First-principles data

Cu<sub>2</sub>GeTe<sub>3</sub> (Fdd2) was studied in r2SCAN+rVV10, where its cell volume per atom equals 26 Å³ per atom.
Within r2SCAN+rVV10, C<sub>9</sub>H<sub>14</sub>Cl<sub>2</sub>OTi (P2<sub>1</sub>) is found to have a cell volume per atom of 10 Å³ per atom.
Within r2SCAN meta-GGA, Pt<sub>4</sub>Zn<sub>2</sub>InGa (Amm2) is found to have a cell volume per atom of 15 Å³ per atom.
Within DFT-LDA, TiV<sub>2</sub>Si<sub>2</sub> (P4/mbm) is found to have a cell volume per atom of 13 Å³ per atom.
Within r2SCAN meta-GGA, Y2IrO5 (R-3m) is found to have a cell volume per atom of 12 Å³ per atom.
Within HSE06 hybrid DFT, CsKRb<sub>2</sub>Mg<sub>4</sub>As<sub>4</sub> (I4mm) is found to have a cell volume per atom of 29 Å³ per atom.
ZrTiNi2 (R-3m) was studied in r2SCAN meta-GGA, where its cell volume per atom equals 15 Å³ per atom.
Within optB86b-vdW, Ti<sub>3</sub>Nb<sub>3</sub>Al<sub>2</sub>C<sub>4</sub> (P-3m1) is found to have a cell volume per atom of 13 Å³ per atom.
Li<sub>3</sub>TaNb<sub>2</sub>Co<sub>3</sub>Al<sub>3</sub> (Imm2) (Imm2 configuration, 100% heteroatomic pairs) was studied in SevenNet-0 (machine-learned potential), where its cell volume per atom equals 14 Å³ per atom.
Within r2SCAN+rVV10, K<sub>2</sub>Hg<sub>3</sub>Ge<sub>2</sub>Se<sub>8</sub> (Aea2) is found to have a cell volume per atom of 29 Å³ per atom. Experiment gives it a volume of 28.50 Å³/atom (diffraction).
InPO<sub>2</sub> (R-3m) was studied in DFT-LDA, where its cell volume per atom equals 14 Å³ per atom.
Within r2SCAN+rVV10, K<sub>8</sub>SnSb<sub>4</sub> (Fd-3m) is found to have a cell volume per atom of 41 Å³ per atom. Experiment gives it a volume of 41.48 Å³/atom (diffraction).
Within r2SCAN meta-GGA, Y5ZnSi2 (I4/mcm) is found to have a cell volume per atom of 25 Å³ per atom.
Within DFT (PBEsol), SnGe (C2/m) is found to have a cell volume per atom of 23 Å³ per atom.
Within SCAN0, InN (F-43m) (+0.8% biaxial strain in the (001) plane) is found to have a cell volume per atom of 15 Å³ per atom. Measurements on unstrained InN (P63mc) find a volume of 15.39 Å³/atom (diffraction).
PbTiI<sub>6</sub> (P-31c) was studied in r2SCAN+rVV10, where its cell volume per atom equals 40 Å³ per atom.
Within r2SCAN meta-GGA, Mg<sub>3</sub>Cu<sub>2</sub>Ga (Fd-3m) is found to have a cell volume per atom of 16 Å³ per atom.
FeScIrO<sub>6</sub> (P-31c) was studied in r2SCAN+U, where its cell volume per atom equals 11 Å³ per atom.
Within r2SCAN meta-GGA, BaGa<sub>7</sub> (C2/m) is found to have a cell volume per atom of 22 Å³ per atom.
InGa<sub>5</sub>Sb<sub>6</sub> (R3) (biaxially strained by -2% in the (0001) plane) was studied in DFT-LDA, where its cell volume per atom equals 28 Å³ per atom.
NiSi<sub>64</sub> (P-43m) (spin-unpolarized) was studied in r2SCAN+rVV10, where its cell volume per atom equals 20 Å³ per atom.
Within HSE06 hybrid DFT, cubic In₃AlBi₄ (P4̄3m) is found to have a cell volume per atom of 37 Å³ per atom.
CdTe (P4<sub>2</sub>/mnm) was studied in DFT (PBEsol), where its cell volume per atom equals 36 Å³ per atom. Experimentally, CdTe (F-43m) has a volume of 34.01 Å³/atom (diffraction).
Mn<sub>2</sub>Mo<sub>3</sub>Pt<sub>2</sub>Ni<sub>3</sub> (P4/mmm) (biaxially strained by -2% in the (110) plane) was studied in DFT (PBEsol), where its cell volume per atom equals 13 Å³ per atom.
Ag<sub>2</sub>ZnGeTe<sub>4</sub> (I-4) was studied in HSE06+D3, where its cell volume per atom equals 29 Å³ per atom.
V<sub>3</sub>Cr<sub>2</sub>Ni (P4/mmm) was studied in r2SCAN meta-GGA, where its cell volume per atom equals 13 Å³ per atom.
Within r2SCAN meta-GGA, pyrite-type IrO<sub>2</sub> is found to have a cell volume per atom of 10 Å³ per atom. Measurements on IrO2 (P42/mnm) find a volume of 10.68 Å³/atom (diffraction).
Within r2SCAN meta-GGA, TlNi<sub>4</sub>O<sub>8</sub> (I4/m) is found to have a cell volume per atom of 10 Å³ per atom.
hexagonal MoSi<sub>2</sub> (biaxially strained by -2.4% in the (10-10) plane) was studied in r2SCAN meta-GGA, where its cell volume per atom equals 13 Å³ per atom. In the lab, unstrained MoSi2 (I4/mmm) shows a volume of 13.42 Å³/atom (diffraction).
Within DFT-LDA, MgCdI<sub>4</sub> (P2/m) is found to have a cell volume per atom of 33 Å³ per atom.
SrSi2 (P4/nmm) was studied in r2SCAN+D3(BJ), where its cell volume per atom equals 23 Å³ per atom. Experimentally, SrSi2 (P4332) has a volume of 23.26 Å³/atom (diffraction).
LaZnSnH (P4/nmm) was studied in r2SCAN meta-GGA, where its cell volume per atom equals 19 Å³ per atom.